Compound & Symmetry & Theory & Remark & Result \\
\hline
HgS3SeZn3 & Amm2, no. 38 & PBEsol+U & - & conduction-band effective mass 0.12 m_0 \\
CuNi8Pd2 & P-1, no. 2 & r²SCAN + SOC & - & Pd orbital magnetic moment (spin quantization axis along [1 0.80 0.86]) 0.018 μB; Pd orbital magnetic moment (spin quantization axis along [1 0.29 −0.86]) 0.019 μB \\
O5Sc2Si & I4_1/amd, no. 141 & GGA-PBEsol & - & mean atomic volume 12.3 Å³/atom \\
Bi2Ga3P & P4/mmm, no. 123 & PET-OMAD-S (machine-learned potential) & - & formation energy 0.11 eV atom⁻¹ \\
Mn9ScTi2 & R-3m, no. 166 & r²SCAN & - & average Bader charge of Sc 1.56 e; average Bader charge of Ti 1.17 e; average Bader charge of Mn -0.43 e \\
InNbO3 & R-3 & r²SCAN + SOC & The undoped crystal's own electrons and holes change the coefficient by 10 μV/K or more up to 10¹⁸ per cm³ at 900 K, and the second set's often at heavier doping and lower temperature too. Those values hang on the gap, and on giving electrons and holes the same relaxation time. r2SCAN usually makes a gap too narrow. HSE06 gives these bands a gap of 1.53 eV & 600 K thermoelectric power (TEP) without doping 448 uV/K; 900 K thermoelectric power (TEP) without doping 349 uV/K \\
AgBaBiCa & F-43m, no. 216 & HSE & - & calculated energy band gap 0.18 eV \\
AlCaHfLaO6 & Pc, no. 7 & a hybrid's calculation of manganese's light (HSE06 ΔSCF on r²SCAN+U's structure, scaled to measurement) & - & photon energy of Mn(II) emission 1.47 eV \\